First-principles data

According to DFT-r2SCAN, HfN (P63/mmc) (on the lattice of NbN) has a frequency of the lowest Γ-point optical mode (negative values denote imaginary frequencies) of 141.0 cm-1, a basal-plane ρ<sub>e</sub>-ph at 300 K of 20.25 μΩ·cm, a ρ<sub>c</sub> (phonon-limited, 300 K) of 8.245 μΩ·cm, a λ of 0.456 and an electron MFP at 300 K of 7.949 nm. Experiment gives unstrained HfN (cubic, Fm-3m) a resistivity of 33 μΩ cm (298 K). Experiment gives unstrained HfN (rock-salt, Fm-3m) a resistivity of 33 μΩ cm (bulk, approximate).

According to DFT-PBEsol, CuAlS<sub>2</sub> (#194) has a frequency of the lowest Γ-point optical mode (negative values denote imaginary frequencies) of 22.26 cm-1, an orientationally averaged electronic relative permittivity ε<sub>r</sub>,∞ of 7.086 and a long-wavelength index of refraction (isotropic average) of 2.662. When CuAlS2 (chalcopyrite, I-42d) is measured, the refractive index is 2.4.

According to PET-MAD-S 1.6 (machine-learned potential), ordered Mg<sub>0.5</sub>Zn<sub>0.5</sub>Se (#166) has a frequency of the lowest Γ-point optical mode (negative values denote imaginary frequencies) of 64.37 cm-1.

At the DFT (LDA) level, 1T-SnS<sub>2</sub> (at 3 GPa) shows a frequency of the lowest Γ-point optical mode (negative values denote imaginary frequencies) of 214.0 cm-1.

According to PET-OMAD-S (machine-learned potential), TaCu<sub>2</sub>Ga (#225) has a frequency of the lowest Γ-point optical mode (negative values denote imaginary frequencies) of 149.5 cm-1.

According to DFT-PBEsol, B<sub>2</sub>AsSb (#115) (-2.25% biaxial strain in the (001) plane) has a frequency of the lowest Γ-point optical mode (negative values denote imaginary frequencies) of 151.9 cm-1, a Tr(κ<sub>L</sub>)/3 at 300 K of 317.5 W/m·K, a lattice thermal conductivity perpendicular to the c axis at 300 K of 365.4 W/m·K, a lattice thermal conductivity parallel to c (300 K) of 221.6 W/m·K and an average κ<sub>L</sub> at 300 K (isotopically pure) of 403.4 W/m·K.

According to DFT-PBEsol, ScInN2 (P4/nmm) has a frequency of the lowest Γ-point optical mode (negative values denote imaginary frequencies) of 114.1 cm-1, a Tr(κ<sub>L</sub>)/3 at 300 K of 12.82 W/m·K, a lattice thermal conductivity perpendicular to the c axis at 300 K of 14.50 W/m·K, a lattice thermal conductivity parallel to c (300 K) of 9.469 W/m·K and an average κ<sub>L</sub> at 300 K (isotopically pure) of 12.83 W/m·K.

At the DFT-PBEsol level, NaNCSe (#160) shows a frequency of the lowest Γ-point optical mode (negative values denote imaginary frequencies) of 51.04 cm-1.

At the DFT-r2SCAN level, Ag1 N1 Sc3 (Pm-3m, cubic) shows a frequency of the lowest Γ-point optical mode (negative values denote imaginary frequencies) of 116.0 cm-1.

According to DFT-PBEsol, TaMo<sub>2</sub> (#139) has a frequency of the lowest Γ-point optical mode (negative values denote imaginary frequencies) of 167.9 cm-1, a basal-plane ρ<sub>e</sub>-ph at 300 K of 3.687 μΩ·cm, a ρ<sub>c</sub> (phonon-limited, 300 K) of 4.369 μΩ·cm, a λ of 0.192 and an electron MFP at 300 K of 23.75 nm.

At the DFT-PBEsol level, ordered Mg<sub>0.5</sub>Zn<sub>0.5</sub>O (#187) (+2% biaxial strain in the (0001) plane) shows a frequency of the lowest Γ-point optical mode (negative values denote imaginary frequencies) of 195.7 cm-1, a Tr(κ<sub>L</sub>)/3 at 300 K of 26.05 W/m·K, a lattice thermal conductivity perpendicular to the c axis at 300 K of 21.37 W/m·K, a lattice thermal conductivity parallel to c (300 K) of 35.41 W/m·K and an average κ<sub>L</sub> at 300 K (isotopically pure) of 26.71 W/m·K.

At the DFT-r2SCAN level, Be (P63/mmc) (at 2.5 GPa) shows a frequency of the lowest Γ-point optical mode (negative values denote imaginary frequencies) of 480.3 cm-1, a ρ<sub>c</sub> (phonon-limited, 300 K) of 3.693 μΩ·cm and a λ of 0.161. Experimentally, Be (P63/mmc) at ambient pressure has a resistivity of 3.58 μΩ cm (single crystal, along c, at standard temperature) and an electron–phonon coupling constant of 0.24 (recommended thermodynamic lambda).

According to DFT-PBEsol, CaMg2Sb2 (P-3m1) (+1% biaxial strain in the (0001) plane) has a frequency of the lowest Γ-point optical mode (negative values denote imaginary frequencies) of 76.32 cm-1, a Tr(κ<sub>L</sub>)/3 at 300 K of 4.686 W/m·K, a lattice thermal conductivity perpendicular to the c axis at 300 K of 4.748 W/m·K, a lattice thermal conductivity parallel to c (300 K) of 4.563 W/m·K and an average κ<sub>L</sub> at 300 K (isotopically pure) of 4.738 W/m·K. In the lab, unstrained CaMg2Sb2 (P-3m1) shows a thermal conductivity of 4.55 W/(m K) (polycrystal, 295 K, laser flash).

According to DFT-PBE, SnSi2Ge3 (I-4m2) (+1.5% biaxial strain in the (001) plane) has a frequency of the lowest Γ-point optical mode (negative values denote imaginary frequencies) of 63.13 cm-1.

According to DFT-PBEsol, KScTe<sub>2</sub> (#166) has a frequency of the lowest Γ-point optical mode (negative values denote imaginary frequencies) of 92.75 cm-1.

At the DFT-PBEsol level, an ultrathin sheet of GaS shows a frequency of the lowest Γ-point optical mode (negative values denote imaginary frequencies) of 67.77 cm-1.